With hybrid DFT (HSE06), we obtain for TaPd2Ni [P4/mmm] (-2.4% biaxial strain in the (001) plane) a lowest zone-center optical phonon frequency (negative if imaginary) of 105.3 cm-1.
With DFT (r2SCAN), we obtain for Pd₅GeBi [#123] a computed band-gap energy of 0.0 eV.
With DFT (r2SCAN), we obtain for Ag₃Au₇Zn₂ [#10] a reflectivity at 450 nm of 58 %, a reflectivity at 550 nm of 75 %, a reflectivity at 633 nm of 83 % and a reflectivity at 650 nm of 84 %.
Calculations on BaGa₂Te₄ [#66] (evaluated at temperature T = 300 K) with r2SCAN+rVV10 yield a median velocity of phonons carrying heat along the worst-conducting direction of 1.0 km s⁻¹ and a median phonon scattering time for heat-carrying modes in the direction of poorest heat conduction of 25 ps.
With DFT (r2SCAN), we obtain for Sc4Co2Pd [R-3m] a slope of ln(magnetic moment) vs. ln(volume) of 5.36 and a K of 82.7 GPa.
With r2SCAN+rVV10, we obtain for C₁₀H₂₀O₂Si [#2] an electron effective mass for density of states calculations of 1.4 m0, a conduction band effective density of states Nc at room temperature of 4.4e+19 per cm³, a CB1–CB2 separation of 0.41 eV, a hole effective mass mp* of 4.8 m0, a m*_DOS,h of 8.3 m0 and a Nv at room temperature of 6e+20 per cm³.
Calculations on CaPt₇Bi₂P₂ [#139] with DFT (r2SCAN) yield an EFG tensor eigenvalue Vzz for Ca of -0.85 ×10²¹ V/m², a Ca quadrupolar asymmetry parameter ηQ of 0.00, a size of the Ca NMR quadrupolar coupling CQ of 0.842 MHz, a highest-frequency Ca NQR line of 0.180 MHz, an EFG tensor eigenvalue Vzz for Bi of -23.5 ×10²¹ V/m² and a Bi quadrupolar asymmetry parameter ηQ of 0.00.
Calculations on positive charge carriers (holes) in Ag₂SiSe₃ [#36] with HSE06+SOC yield a largest ratio of power factor to scattering time at room temperature of 5.5 ×10¹⁰ W/(m K² s), a largest ratio of power factor to scattering time at 600 K of 16 ×10¹⁰ W/(m K² s) and a largest ratio of power factor to scattering time at 900 K of 29 ×10¹⁰ W/(m K² s).
With r2SCAN shifted to the HSE06 gap, we obtain for Li2ZnSiSe4 [Pc] a long-wavelength refractive index of 2.26, a clamped-ion dielectric permittivity ε(∞) of 5.09, a n(589 nm) of 2.36, a Δn (long-wavelength limit) of 0.021, a birefringence (λ = 589 nm) of 0.027 and a reciprocal dispersive power of 17.
With DFT (r2SCAN), we obtain for Ga₅AlSb₆ [#156] a V/N of 29 Å³/atom.
With TM, we obtain for NiTeO₄ [#14] a largest local magnetic moment (spin contribution) of 1.607 μ_B.
With DFT (r2SCAN), we obtain for Ru₂GaGe [#123] an average partial charge on ruthenium by Bader partitioning of -0.49 e, an average partial charge on gallium by Bader partitioning of 0.62 e and an average partial charge on germanium by Bader partitioning of 0.35 e.
Calculations on RbTbO2 [R-3m] with r2SCAN shifted to the HSE06 gap yield an ordinary-ray index of refraction at a wavelength of 589 nm of 1.89 and a refractive index nc at 589 nm of 1.82.
In experiments on SrSO4 (Pnma), the bulk modulus is 61 GPa (synchrotron powder XRD in a diamond anvil cell). In experiments on SrSO4 (celestine, Pnma), the density is 3.98 g/cm³. In experiments on SrSO4 (celestite, Pnma), the shear modulus is 21.4 GPa (isotropic polycrystalline average) and the Poisson's ratio is 0.38 (isotropic polycrystal average). Calculations on SrSO4 [Cmcm] with DFT (r2SCAN) yield a shear elastic modulus of 24.4 GPa, a tensile modulus of 64.1 GPa, a Poisson's coefficient ν of 0.31, a density of 3.50 g/cc, a K of 57.2 GPa and a universal anisotropy index A^U of 4.5.
Calculations on AgGa₂BiSe₂ [#119] with PBEsol+D3 (remark: doubtful: it includes the strain energy of another functional's geometry) yield an E_form of -0.2 eV per atom.
Calculations on a CoB₂S₄O₁₆(10-1) slab [#14] (O (out of 3 O) termination above O, S, a half layer of O, O, S, BO, 2 O (out of 3 O) and Co, from the bulk band edges) with hybrid DFT (HSE06) yield a VBM depth below vacuum of 10.2 eV.